GaAlO2 (space group R-3m)
functional: r2SCAN
solar-weighted absorptance of an optically thick sample: 63 %
spectral width of the indefinite-permittivity range: 0.00 eV
avg. Im ε_inter for λ from 800 to 2500 nm: 8.0

Mg2Sn3O8 (space group P63mc), holes
functional: r2SCAN with spin–orbit coupling
remark: The holes are so heavy that they may hop rather than move in bands, which the calculation assumes
largest ratio of power factor to scattering time at 300 K: 13 ×10¹⁰ W/(m K² s)
largest ratio of power factor to scattering time at 600 K: 14 ×10¹⁰ W/(m K² s)
largest ratio of power factor to scattering time at 900 K: 14 ×10¹⁰ W/(m K² s)

BaZnTe₂O₇ (space group Ama2), p-type transport
functional: r2SCAN with spin–orbit coupling
largest ratio of power factor to scattering time at 300 K: 14 ×10¹⁰ W/(m K² s)
largest ratio of power factor to scattering time at 600 K: 26 ×10¹⁰ W/(m K² s)
largest ratio of power factor to scattering time at 900 K: 32 ×10¹⁰ W/(m K² s)

TaNbMo5P7 (space group P3m1), neutral Mo vacancy (site 2 of 5), 42-atom cell, from the pure elements
functional: PET-MAD-S 1.6 (machine-learned potential)
ΔE_f: 2.01 eV

AlSiO₃ (space group P-31m)
functional: AM05
m_h* (harmonic average over directions): 0.827 m₀

hexagonal La2O2S (space group P-3m1), electrons
functional: r2SCAN with spin–orbit coupling
thermopower at 300 K for a doping level of 1e+18 cm⁻³: -577 μV/K
thermopower at 300 K for a doping level of 1e+19 cm⁻³: -381 μV/K
thermopower at 300 K for a doping level of 1e+20 cm⁻³: -203 μV/K
thermopower at 300 K for a doping level of 1e+21 cm⁻³: -96 μV/K

Rb₃Ce₂AcS₆ (space group C2/m)
functional: r2SCAN+rVV10
mean atomic volume: 30.6 A^3/atom

Hf2NbZn6 (space group P6/mmm)
functional: r2SCAN
unscreened Drude ħω_p: 3.61 eV
lowest unscreened intraband plasma energy over electric-field directions: 3.09 eV
lowest-energy plasmon: 15.94 eV
solar-weighted absorptance of an optically thick sample: 47 %
visible light transmittance of a 10 nm film: 26 %
spectral width of the indefinite-permittivity range: 0.00 eV

MgHfZr₂ (space group P4/mmm)
functional: r2SCAN
interband imaginary permittivity ε″ at 3 eV: 13
interband imaginary permittivity ε″ at 5 eV: 7.0

beta-MoSi₂(0001) slab, MoSi₂ termination above MoSi₂, from the bulk band edges
functional: HSE06
surface IP: 3.82 eV

InSBr (space group P3m1)
functional: r2SCAN+rVV10
convex hull distance ΔE_hull: 0.0 meV/atom
energy of cohesion: 3.28 eV atom⁻¹
calculated density: 4.81 g cm⁻³

CsLiTcI6 (space group P312)
functional: r2SCAN+rVV10
Cs 5p PDOS per atom integrated over occupied states: 6.0
barycentre of the filled part of the Cs 5p band referenced to the valence band edge E_v: -7.69 eV
Tc 4d PDOS per atom integrated over occupied states: 5.7
barycentre of the filled part of the Tc 4d band referenced to the valence band edge E_v: -2.72 eV
I 5p PDOS per atom integrated over occupied states: 5.4
barycentre of the filled part of the I 5p band referenced to the valence band edge E_v: -1.47 eV

Zn₂AuGaTe₄ (space group I-42m)
functional: r2SCAN+rVV10
conduction-band density-of-states effective mass: 0.073 m₀
N_C (300 K): 4.9e+17 per cm³
energy offset of the second conduction band from the first: 1.20 eV
hole effective mass m_h*: 0.48 m₀
effective hole mass for density of states calculations: 1.4 m₀
effective density of states in the valence band at 300 K: 4.2e+19 per cm³

GeW₆O₁₄ (space group P3)
functional: r2SCAN+U
calculated density: 10.36 g cm⁻³

NiAuBi3 (space group P21/m)
functional: r2SCAN+rVV10
principal component of the electric field gradient at the nickel site: -1.74 ×10²¹ V/m²
EFG asymmetry (Ni): 0.31
absolute value of the nuclear quadrupole coupling constant of nickel: 6.82 MHz
highest nuclear quadrupole resonance frequency of nickel: 3.46 MHz

C₈H₂₄FeGe₄N₂S₁₀ (space group I-4)
functional: r2SCAN+rVV10
K_0: 19 GPa

YPtCuSi₂ (space group I-4m2)
functional: r2SCAN
bare plasma frequency ω_pl: 5.29 eV
r.m.s. Fermi speed: 7.45 ×10⁵ m/s
ρλ: 13.4 ×10⁻¹⁶ Ω m²
smallest principal plasma frequency: 4.81 eV
Drude plasma energy (maximum over directions): 6.13 eV
resistivity–mean free path product along the best axis: 10.0 ×10⁻¹⁶ Ω m²

NiWO4 (space group P2/c)
functional: PBEsol+SOC
remark: not the ground state
largest local magnetic moment (spin contribution): 1.541 Bohr magnetons
magnitude of the largest atomic orbital magnetic moment: 0.163 Bohr magnetons
lab value: ordered moment = 2.25 μB (single crystal, for Ni, single-crystal neutron diffraction)

La2ZrIrAs2O2 (space group P-4m2)
functional: r2SCAN
distance between the nearest lanthanum and oxygen atoms: 2.38 Å
distance between the nearest iridium and arsenic atoms: 2.64 Å
distance between the nearest zirconium and arsenic atoms: 2.64 Å

YZr₉O₂₀ (space group P1)
functional: r2SCAN
elastic stiffness C11: 162 GPa
elastic stiffness C12: 130 GPa
elastic stiffness C13: 127 GPa
elastic stiffness C22: 320 GPa
elastic stiffness C23: 140 GPa
elastic stiffness C33: 354 GPa

BaLaZnRuO₆ (space group P1)
functional: r2SCAN
absolute value of the nuclear quadrupole coupling constant of lanthanum: 48.1 MHz
highest nuclear quadrupole resonance frequency of lanthanum: 10.3 MHz
principal component of the electric field gradient at the zinc site: 0.74 ×10²¹ V/m²
EFG asymmetry (Zn): 0.40
absolute value of the nuclear quadrupole coupling constant of zinc: 2.20 MHz
highest nuclear quadrupole resonance frequency of zinc: 0.640 MHz

VMnFeSn (space group F-43m)
functional: PBEsol
remark: without LO-TO splitting
top zone-centre optical mode: 289 cm^-1

RbSnF₃ (space group R-3)
functional: G0W0 from r2SCAN (with r2SCAN's spin-orbit coupling added)
theoretical E_g^dir (G0W0+SOC): 6.99 eV
smallest vertical gap minus band gap by single-shot GW including spin-orbit effects: 0.31 eV

ordered CuGaTe₀.₅Se₁.₅ (space group C2)
functional: HSE06 with spin–orbit coupling
undoped thermopower at 900 K with ∇T along the direction of best electrical conduction: -456 μV/K
900 K undoped thermopower along the axis of second-highest σ: -465 μV/K
Seebeck coefficient α without doping (third most conductive axis, T = 900 K): -466 μV/K

Li2Si (space group Pnma)
functional: r2SCAN
mean atomic volume: 14.3 A^3/atom

PdAu₅Ga₄ (space group C2/m)
functional: r2SCAN
absorption cross section per unit volume of a small sphere in water from 400 to 700 nm: 18 μm²/μm³
absorption cross section per unit volume of a small sphere in water from 700 to 1350 nm: 3.3 μm²/μm³

Pt₆AuCu₅ (space group Immm)
functional: MACE-MPA-0 (machine-learned potential)
K_0: 173 GPa

Ca₂ZrSi₄O₁₂ (space group P2₁/m), electron carriers
functional: r2SCAN with spin–orbit coupling
largest ratio of power factor to scattering time at 300 K: 3.5 ×10¹⁰ W/(m K² s)
largest ratio of power factor to scattering time at 900 K: 4.5 ×10¹⁰ W/(m K² s)

amorphous La₀.₆₁Al₀.₃₉O₁.₁₈₆N₀.₂₀₉
functional: r2SCAN+rVV10
remark: a learned potential made the glass; this method failed its lab check; its conductivities tend to be low
Allen–Feldman thermal conductivity κ_AF at T = 100 K: 0.391 W/(m K)
Allen–Feldman thermal conductivity κ_AF at T = 150 K: 0.535 W/(m K)
Allen–Feldman thermal conductivity κ_AF at T = 200 K: 0.635 W/(m K)
Allen–Feldman thermal conductivity κ_AF at T = 250 K: 0.703 W/(m K)
Allen–Feldman thermal conductivity κ_AF at T = 400 K: 0.807 W/(m K)
Allen–Feldman thermal conductivity κ_AF at T = 500 K: 0.839 W/(m K)

SrCu₂Zn (space group R3m)
functional: r2SCAN
mean net atomic charge of Sr from Bader analysis: 1.34 e
mean net atomic charge of Cu from Bader analysis: -0.51 e
mean net atomic charge of Zn from Bader analysis: -0.33 e

Cs₃H₂F (space group Immm)
functional: r2SCAN
frequency of the lowest Γ-point optical mode (negative values denote imaginary frequencies): 39.02 cm^-1
orientationally averaged electronic relative permittivity ε_r,∞: 2.683
direction-averaged n(0): 1.638

F-43m BeTe(110) on I-42d CuInS2(110), fit 3
functional: r2SCAN+rVV10 with HSE06 band edges
remark: this method missed its lab check
valence band step from the substrate to the film: 0.26 eV
conduction band step from the substrate to the film: 1.46 eV